HfPd2Al (P63/mmc); PET-OMAD-S (machine-learned potential); mean coefficient of linear thermal expansion at room temperature 8.522 ×10⁻⁶ K⁻¹; macroscopic Grüneisen parameter at room temperature 1.652; Cp at room temperature 94.96 J/(mol K); entropy at 298.15 K 136.48 J/(mol K) [observed: HfPd2Al (cubic Heusler, Fm-3m): linear thermal expansion coefficient 14 10⁻⁶/K (293 to 723 K, high-temperature powder x-ray diffraction)]